Calculated properties

r2SCAN predicts that NdNiP2 [No. 62] has a volume per atom of 18 A^3/atom.

r2SCAN predicts that Cu3VS3Te [No. 160] has a volume per atom of 21 A^3/atom.

r2SCAN+U predicts that Li5NiOF5 [No. 123] has a volume per atom of 8 A^3/atom.

r2SCAN predicts that Mg5Ag4In4 [I4/m] has a volume per atom of 21 A^3/atom.

r2SCAN predicts that C14 Laves phase NbFe2 [P63/mmc] has a volume per atom of 14 A^3/atom.

Measurements on ErAgGe (P-62m) find a volume of 20.01 Å³/atom (diffraction). r2SCAN predicts that ErAgGe [No. 189] has a volume per atom of 20 A^3/atom.

r2SCAN gives Sc2PdCuAl4 [No. 38] a volume per atom of 17 A^3/atom.

r2SCAN+rVV10 gives BaSn3S4 [No. 6] a volume per atom of 26 A^3/atom.

r2SCAN+rVV10 gives TlMgTeI [P3m1] a volume per atom of 37 A^3/atom.

r2SCAN gives Fe3Rh13 [No. 38] a volume per atom of 14 A^3/atom.

r2SCAN+rVV10 gives ordered Cs2.5Rb0.5Bi [No. 187] a volume per atom of 55 A^3/atom.

Stillinger-Weber (force field) gives CdHg3Zn3Te7 [No. 160] (-2.4% biaxial strain parallel to (0001)) a volume per atom of 30 A^3/atom.